DFT-r2SCAN predicts that tetragonal Zn4Pt2Ba (P42/mnm, No. 136) has a calculated fundamental gap including spin–orbit effects of 0.00 eV. DFT-HSE06 predicts that the O_i defect in paralstonite BaCaC2O6 has a (+/0) charge transition level above the VBM of 0.27 eV, a (+/0) charge transition level below the CBM of 5.83 eV, a (0/−) charge transition level above the VBM of 2.67 eV, a (0/−) charge transition level below the CBM of 3.43 eV, a (−/2−) charge transition level above the VBM of 3.40 eV and a (−/2−) charge transition level below the CBM of 2.70 eV. DFT-r2SCAN gives hexagonal ZrTe (P-6m2, No. 187) (ε_[11-20] = -2.4%, uniaxial) a unit-cell parameter a of 3.802 Å, a c-axis length of 3.895 Å, a density of 7.567 g/cc, an average distance from each atom to its closest neighbor of 2.918 Å, a shortest center-to-vertex distance in the Zr coordination polyhedron of 2.918 Å and a longest center-to-vertex distance in the Zr coordination polyhedron of 2.932 Å. In experiments on unstrained ZrTe (P-6m2), a = 3.76, c = 3.86 Å (diffraction). SCAN gives trigonal Cd2TaTi3C2 (P3m1, No. 156) a DOS within ~0.2 eV of EF of 0.576 states/eV per atom. r2SCAN+U gives trigonal CoAs2O6 (P-31m, No. 162) a me* of 0.36 m₀. r2SCAN with HSE06 band edges predicts that the Se_Sb defect in tetragonal GaPt2Zr2Sb (I-42d, No. 122) has a (+/0) charge transition level above the VBM of 1.28 eV and a (+/0) charge transition level below the CBM of 0.12 eV. r2SCAN+rVV10 gives MgSn2Br6 (C2/m) a density of 4.464 g/cc, an average distance from each atom to its closest neighbor of 2.742 Å, a unit-cell parameter a of 16.89 Å, a lattice constant b of 4.070 Å, a c-axis length of 8.025 Å and an angle β between the conventional lattice vectors a and c of 91.68 deg. DFT-PBEsol predicts that triclinic In2Zn2Ag2TeSe5 (P1, No. 1) has a lowest Γ-point phonon frequency excluding acoustic modes (imaginary reported as negative) of 33.01 cm-1. r2SCAN+D3(BJ) predicts that cubic SnF4 (I-43m, No. 217) (under 6 GPa pressure) has a lowest Γ-point phonon frequency excluding acoustic modes (imaginary reported as negative) of -163.8 cm-1. DFT-r2SCAN predicts that rhombohedral GaV2N (R-3m, No. 166) has an unscreened Drude plasma frequency ħω_p of 3.07 eV, a minimum principal-axis bare plasma energy ħω_p,min of 1.50 eV, a lowest plasmon frequency of 16.79 eV, a localized surface plasmon resonance quality factor −ε1/ε2 at 633 nm of 0.10, a total solar absorptance of an opaque surface of 43 % and a daylight transmittance of a 10 nm film of 26 %. DFT-r2SCAN predicts that rhombohedral IrBiSr2O6 (R-3, No. 148) (remark: has imaginary modes; may be too low, without LO-TO splitting) has a maximum phonon frequency of 661 cm-1. DFT-r2SCAN gives orthorhombic GaMg5Sc6 (Cmmm, No. 65) a bulk modulus B0 of 56 GPa. r2SCAN shifted to the HSE06 gap gives AgRhSe2 (P63/mmc) a calculated absorption onset energy minus bandgap of 0.67 eV, a photon energy hν at the 10 per micron onset of direct absorption of 1.75 eV, an optical absorption coefficient for vertical transitions at a wavelength of 589 nm of 20 per μm and an ideal solar conversion efficiency of a 0.5 micron thick PV cell without phonon-assisted absorption of 14.7 %. r2SCAN with spin–orbit coupling gives valence-band holes in normal spinel Ga2MgO4 a Seebeck coefficient (1e+18 cm⁻³ doping, 600 K) of 895 uV/K, a Seebeck coefficient (1e+19 cm⁻³ doping, 600 K) of 697 uV/K, a Seebeck coefficient (1e+20 cm⁻³ doping, 600 K) of 498 uV/K and a Seebeck coefficient (1e+21 cm⁻³ doping, 600 K) of 302 uV/K. DFT-r2SCAN predicts that Nb2FeRuSb2 (Pm) has a C44 of 87.2 GPa, a C55 of 86.7 GPa, a C66 of 76.4 GPa, a C15 of 10.6 GPa, a C25 of -9.0 GPa and a C35 of 0.5 GPa. DFT-r2SCAN predicts that monoclinic SnCu2Pd8 (C2/m, No. 12) has a reflectance at 450 nm of 57 %, a reflectance at 550 nm of 61 %, a reflectance at 633 nm of 64 % and a reflectance at 650 nm of 64 %. r2SCAN with HSE06 band edges gives F on O's site in Ca2Ge3O8 (C2/m) (site 4i at 0.39 0 0.54, in the growth that favours it most) an E_f(q = +1, EF = E_VBM) of -2.28 eV and an E_f(q = -1, EF = E_VBM) of 6.29 eV. DFT-r2SCAN predicts that Pd6Zn2As (P42/mnm) has a volume-normalized absorption cross section of a small nanosphere in water (400–700 nm) of 19 μm²/μm³ and a volume-normalized absorption cross section of a small nanosphere in water (700–1350 nm) of 5.6 μm²/μm³. r2SCAN with spin–orbit coupling gives holes in CsSrCl3 (P4/mbm) a Seebeck coefficient (1e+18 cm⁻³ doping, 600 K) of 830 uV/K, a Seebeck coefficient (1e+19 cm⁻³ doping, 600 K) of 632 uV/K, a Seebeck coefficient (1e+20 cm⁻³ doping, 600 K) of 434 uV/K and a Seebeck coefficient (1e+21 cm⁻³ doping, 600 K) of 243 uV/K. DFT-HSE06 gives tetragonal BiY5P4 (I4/m, No. 87) a calculated band gap Eg of 0.00 eV. r2SCAN with spin–orbit coupling predicts that cubic InRuCoSc (F-43m, No. 216) has a Co orbital moment for magnetization along [1 −1 1] of 0.058 μ_B, a Co orbital moment for magnetization along [110] of 0.057 μ_B and a Ru orbital moment for magnetization along [110] of 0.002 μ_B. HISS gives a freestanding sheet of rhombohedral SrI2 (R-3m, No. 166) (number of layers: 1) a calculated band gap Eg of 5.73 eV. r2SCAN+U gives β-Pu2O3 an E_hull of 45 meV/atom and a density of 11.77 g/cc. Measurements on Pu2O3 (P-3m1) find a density of 11.47 g/cm³ (β, hexagonal). DFT-HSE06 gives Sr2YFe2GaO7 (Cc) a calculated minimum direct energy gap of 2.36 eV. DFT-HSE06 predicts that rhombohedral NbNaO3 (R3c, No. 161) has a calculated minimum direct energy gap of 4.30 eV and a calculated fundamental gap including spin–orbit effects of 4.27 eV. Measurements on NbNaO3 (Pbcm) find a smallest direct gap of 4.45 eV (295 K, spectroscopic ellipsometry). Measurements on NbNaO3 (perovskite, Pbcm) find a band gap of 3.3 eV. DFT-r2SCAN gives orthorhombic Cu3NaO2 (Ibam, No. 72) a bulk modulus B0 of 87 GPa. rev-vdW-DF2 predicts that SnBiO2Br (I4mm) has a mean atomic volume of 20.1 A^3/atom. DFT-r2SCAN predicts that monoclinic BiLaO4 (P21/c, No. 14) (600 K) has a frequency at which the normalised accumulated lattice thermal conductivity reaches 50% of 50 cm-1 and a frequency at which the normalised accumulated lattice thermal conductivity reaches 90% of 138 cm-1. ab initio molecular dynamics (r2SCAN, at a learned potential's melting point) predicts that monoclinic CuTm3Si3 (C2/m, No. 12) (remark: with its light atoms made heavier) has an atom-averaged self-diffusivity of the melt at the predicted melting point from first-principles molecular dynamics of 1.7 10⁻⁵ cm²/s. HSE06 with spin–orbit coupling predicts that valence-band holes in monoclinic CaH2P2O7 (C2/c, No. 15) (remark: The holes are so heavy that they may hop rather than move in bands, which the calculation assumes) has a (PF/τ)_max (300 K) of 14 ×10¹⁰ W/(m K² s), a (PF/τ)_max (600 K) of 18 ×10¹⁰ W/(m K² s) and a (PF/τ)_max (900 K) of 17 ×10¹⁰ W/(m K² s). r2SCAN with spin–orbit coupling predicts that valence-band holes in triclinic Li4P4O8N4H4·4H2O (P-1, No. 2) (remark: The holes are so heavy that they may hop rather than move in bands, which the calculation assumes) has a (PF/τ)_max (300 K) of 1.2 ×10¹⁰ W/(m K² s), a (PF/τ)_max (600 K) of 0.66 ×10¹⁰ W/(m K² s) and a (PF/τ)_max (900 K) of 0.45 ×10¹⁰ W/(m K² s). DFT-r2SCAN gives orthorhombic Au2AgZr (Pmmn, No. 59) a C44 of 54.9 GPa, a C55 of 23.0 GPa and a C66 of 44.4 GPa.